Calculations on MgZnCd<sub>4</sub>O<sub>6</sub> in P3m1, #156 with HSE06@PBE yield a computed energy gap of 1.41 eV.
With DFT-HSE06, we obtain for RbYS<sub>2</sub> in P4/nmm, #129 a computed energy gap of 1.23 eV. As measured, RbYS2 (R-3m) has a band gap of 4.04 eV (doped, band edge in photoluminescence excitation).
Calculations on UWO<sub>6</sub> in R-3, #148 with HSE06+D3 yield a computed energy gap of 3.21 eV.
Calculations on RbBr<sub>3</sub> (rubidium tribromide) in Pnnm, #58 with DFT-r2SCAN yield a computed energy gap of 2.52 eV.
With DFT-HSE06, we obtain for IrSCl in Pmmn a computed energy gap of 1.21 eV.
With an optimally tuned hybrid, we obtain for Si<sub>7</sub>PH<sub>7</sub> in P1, #1 a computed energy gap of 3.10 eV.
With r2SCAN+rVV10, we obtain for an atomically thin sheet of LiAlI<sub>4</sub> (lithium tetraiodoaluminate) a computed energy gap of 2.05 eV.
With DFT-HSE06, we obtain for InSbO4 in Cmmm a computed energy gap of 2.56 eV.